Computed values

With PBE, we obtain for Cu2NaGe [R-3m, no. 166] a net spin moment of 0.00 μB/atom.
With r²SCAN+rVV10, we obtain for NbTlOBr4 [C2, no. 5] a me* of 1.04 m₀.
With PBE, we obtain for CrRb2S4 [C2/m, no. 12] a net spin moment of 0.00 μB/atom.
In experiments on Mo (bcc, Im-3m) at ambient pressure, the resistivity is 5.3 μΩ cm (bulk). Calculations on molybdenum (Mo) (under 10 GPa pressure) with PBEsol (remark: doubtful) yield an electrical resistivity at 300 K of 4.7 μΩ-cm.
With r2SCAN, we obtain for B1 scandium monosulphide an electronic DOS in a window of about ±0.2 eV centered on the Fermi energy of 0.515 states/eV per atom, a mean Fermi velocity ⟨vF⟩ of 7.506 10⁵ m/s, a direction-averaged Drude plasma frequency of 6.702 eV and a product of resistivity and electron mean free path, averaged over directions of 8.651 10⁻¹⁶ Ω m².
With PET-OMat-S (machine-learned potential), we obtain for CuAu-ordered Ga0.5Al0.5As [P-4m2, no. 115] a B0 of 63 GPa.
With HSE06, we obtain for TlCsPo2 [I4/mcm, no. 140] a bulk modulus calculated with the HSE06 hybrid functional of 12 GPa, a shear modulus (HSE06) of 6 GPa and an E (HSE06) of 15 GPa.
With PBEsol, we obtain for Pt4Ge [Cmmm, no. 65] a heat of formation of -0.21 eV per atom.
With PBEsol with the coupling to phonons, we obtain for HfScSb [P4/nmm, no. 129] an electronic specific heat coefficient γ of 8.66 mJ/(mol K²).
As measured, Be (P63/mmc) at ambient pressure has a band gap of 0 eV (a metal, no gap). With PBEsol, we obtain for beryllium (Be) [P6_3/mmc, no. 194] (under 10 GPa pressure) a theoretical bandgap energy of 0.00 eV.
Calculations on TiWHfC3 [P3m1, no. 156] (at the lattice parameters of HfWVC3) with revPBE yield an electronic DOS in a window of about ±0.2 eV centered on the Fermi energy of 0.249 states/eV per atom.
In experiments on CuYTe2 (low-temperature trigonal, P-3m1), the band gap is 0.6 eV (ceramic). Calculations on CuYTe2 [P3m1, no. 156] with HSE06 yield a theoretical bandgap energy of 1.19 eV.
Calculations on ilmenite magnesium metastannate with PBEsol (remark: without LO-TO splitting) yield a highest Γ-point phonon frequency of 615 cm^-1.
With PET-OMat-S (machine-learned potential), we obtain for Al2N [I4_1/amd, no. 141] a lowest ω_opt(Γ) (< 0 if imaginary) of 242.4 cm^-1.
As measured, ZnYAsO (P4/nmm) has a band gap of 1.9 eV (optical). Calculations on ZnYAsO [P4/nmm, no. 129] with r2SCAN yield a theoretical bandgap energy of 1.61 eV.
Calculations on HfTaZr2N4 [P-6m2, no. 187] with MACE-MPA-0 (machine-learned potential) yield a lowest ω_opt(Γ) (< 0 if imaginary) of 86.40 cm^-1.
With r2SCAN, we obtain for MnK2N2H2 [Ibam, no. 72] a ρ of 2.68 g/cm^3, an energy relative to the most stable decomposition products of 104 meV/atom and an E_coh per atom of 3.04 eV per atom.
With r2SCAN, we obtain for Co2CsO6 [Fd-3m, no. 227] a ρ of 5.20 g/cm^3, an energy relative to the most stable decomposition products of 276 meV/atom, an E_coh per atom of 3.87 eV per atom and a DOS(EF) of 0.56 per eV per atom.
With rev-vdW-DF2, we obtain for Bi4Pt3Te2 [P31m, no. 157] a ρ of 11.58 g/cm^3, an energy relative to the most stable decomposition products of 15 meV/atom and a DOS(EF) of 0.42 per eV per atom.
With PBE, we obtain for CdPtSr [Pnma, no. 62] a ρ of 8.79 g/cm^3, an energy relative to the most stable decomposition products of -25 meV/atom, an E_coh per atom of 3.31 eV per atom and a DOS(EF) of 0.35 per eV per atom.
With VASP (PBEsol), we obtain for SnSe, doped with 10^17.5 cm⁻³ Na and 10^17 cm⁻³ Y, grown at 450 °C with anion share 1 a log10 of the p-type carrier density in 1/cm³ of 19.97, an acceptor ionisation energy of 0.00147 eV, a log10 of the number of compensating elementary charges per cm³ of 16.92, a log10 dopant solubility [cm^-3] of 19.55 and a supersaturation Δμ of -0.0511 eV.
Calculations on Ruddlesden–Popper dipotassium nickel tetrafluoride with r²SCAN+rVV10 yield a theoretical bandgap energy of 3.40 eV.
Calculations on Cu2OCl2 [Fddd, no. 70] with r²SCANh yield an electronic band gap (r2SCANh hybrid meta-GGA) of 2.49 eV and an Eg,dir − Eg (r2SCANh) of 0.00 eV.
When CsI (B2 (CsCl-type), Pm-3m) is measured, the band gap is 6.3 eV. With HSE06@PBE, we obtain for NaCl-type caesium iodide a theoretical bandgap energy of 4.93 eV.
With PBE+D3(BJ), we obtain for a two-dimensional structure of WSeTe (parallel bilayer, Te-on-W stacking) an interlayer binding energy Eb of the two sheets of 0.563 J/m².
With r2SCAN, we obtain for platinum diphosphide (PtP2) [Pnnm, no. 58] a theoretical bandgap energy of 0.15 eV.
Calculations on Mo3Nb [Cmmm, no. 65] with PET-OMAD-S (machine-learned potential) yield a heat of formation of -0.04 eV per atom.
Calculations on FeNbP [Pnma, no. 62] with r2SCAN yield a modulus of rigidity of 150.3 GPa and an E-modulus of 379 GPa.
Calculations on V3O2F4 [Pmn2_1, no. 31] with r²SCAN+rVV10 yield a theoretical direct gap Eg^dir of 0.22 eV.
Calculations on Li2O [Fm-3m] (at 10 GPa) with PBE yield a theoretical smallest direct gap of 5.894 eV.
With PBEsol, we obtain for matlockite-type BaFCl [P4/nmm] a theoretical smallest direct gap of 5.229 eV.
With r2SCAN, we obtain for ReCoO4Br [P6_3mc, no. 186] (remark: the magnetic order is undecided) a largest local moment of 2.42 Bohr magnetons, a magnetisation μ0M of 0.24 T and an E(lowest non-FM order) − E(FM) of 0.0 meV per magnetic atom.